As measured, Bi1 Cd1 Cl1 O2 (P21/m) has a = 7.588, b = 4.14, c = 6.059 Å (293 K, powder X-ray diffraction, on the paper's own axes). With hybrid DFT (HSE06), we obtain for Bi1 Cd1 Cl1 O2 [P2₁/m] a lattice constant a of 6.243 angstrom, a length of lattice vector b of 4.175 angstrom, a unit cell dimension c of 7.580 angstrom and an interaxial angle β of 97.81 degrees. Calculations on Cl on O's site in aragonite CaCO3 [Pnma] (site 4c at 0.1 0.25 0.58) with r2SCAN with HSE06 band edges yield a zero-phonon line for electron capture in charge state 0 of 3.19 eV, a dFC (electron capture, initial charge state 0) of 2.83 eV, a mean phonon energy ħω for electron capture at q = 0 of 72 meV, a lower bound on the electron–phonon coupling strength (Huang–Rhys S) for electron capture at defect charge 0 of 39.6 and a classical ΔEb for nonradiative electron capture at charge 0 of 0.01 eV. With DFT (PBEsol), we obtain for BSi2As [I-42d] a wavenumber of the lowest-lying optical phonon at the Brillouin zone centre (negative if imaginary) of 143.1 1/cm. With DFT (r2SCAN), we obtain for La2Au3Sn [Pmm2] a single-crystal elastic constant C11 of 81.9 GPa, a single-crystal elastic constant C12 of 56.5 GPa, a single-crystal elastic constant C13 of 46.0 GPa, a single-crystal elastic constant C22 of 155 GPa, a single-crystal elastic constant C23 of 88.3 GPa and a single-crystal elastic constant C33 of 145 GPa. With r2SCAN+U+rVV10, we obtain for Cl6 Co1 In1 [C2] an average electron effective mass of 4.10 m_0. With hybrid DFT (HSE06), we obtain for a defect pair of a H interstitial defect and a H interstitial defect in zinc-blende InP [F4̄3m] (remark: shallow levels aren't counted) an upper limit of the stable charge-state range of 2 e and a lowest stable charge state q_min of 0 e. With r2SCAN+rVV10, we obtain for Ag1 Br5 Ca1 Cs2 [Cmc2₁] a NN Ag–Br separation of 2.59 angstrom, a NN Ca–Br separation of 2.83 angstrom and a NN Cs–Br separation of 3.47 angstrom. Calculations on K2BaUF8 [I-4m2] with r2SCAN+U yield a number of electrons in occupied 5f states per U atom of 2.6, an occupied U 5f band centre relative to the VBM of -1.02 eV, a number of electrons in occupied 2p states per F atom of 5.6 and an occupied F 2p band centre relative to the VBM of -4.22 eV. With DFT (r2SCAN), we obtain for Fe2 Se4 Tl2 U1 [C2/m] a formation energy per atom of -0.74 eV atom⁻¹. Calculations on Ge4 Mn1 [Im3̄m] with hybrid DFT (HSE06) yield a net spin moment of 0.77 μB/atom. In the lab, O6 Pb3 S1 (P21/m) shows a density of 7.59 g/cm³ (β, monoclinic) and a formation enthalpy of -1373.1 kJ/mol, or -1.4231 eV/atom (298 K). With r2SCAN+rVV10, we obtain for O6 Pb3 S1 [P2₁/m] a distance to the convex hull of 4 meV/atom, a cohesive energy (E_coh) of 4.45 eV atom⁻¹, a ρ_calc of 7.77 g/cc and a formation energy with SOC of -1.423 eV atom⁻¹. With r2SCAN+rVV10, we obtain for At6 Na3 Yb1 [C2] a net spin moment of 0.00 μB/atom. Calculations on In1 Sc2 Se1 [P6₃/mmc] with DFT (r2SCAN) yield a K0 of 74 GPa. Calculations on MoFePt4 [C2/m] with DFT (r2SCAN) yield a single-crystal elastic constant C11 of 436 GPa, a single-crystal elastic constant C12 of 199 GPa, a single-crystal elastic constant C13 of 168 GPa, a single-crystal elastic constant C22 of 404 GPa, a single-crystal elastic constant C23 of 156 GPa and a single-crystal elastic constant C33 of 460 GPa. With DFT (r2SCAN), we obtain for P2 Sc1 Zr2 [P4/mbm] a single-crystal elastic constant C11 of 236 GPa, a single-crystal elastic constant C12 of 70.7 GPa, a single-crystal elastic constant C13 of 79.1 GPa, a single-crystal elastic constant C33 of 258 GPa, a single-crystal elastic constant C44 of 103 GPa and a single-crystal elastic constant C66 of 89.1 GPa. With r2SCAN+rVV10, we obtain for Bi2 La1 Mg2 [P3̄m1] a single-crystal elastic constant C11 of 71.4 GPa, a single-crystal elastic constant C12 of 30.0 GPa, a single-crystal elastic constant C13 of 38.7 GPa, a single-crystal elastic constant C33 of 70.3 GPa, a single-crystal elastic constant C44 of 30.0 GPa and a single-crystal elastic constant C14 of 9.5 GPa.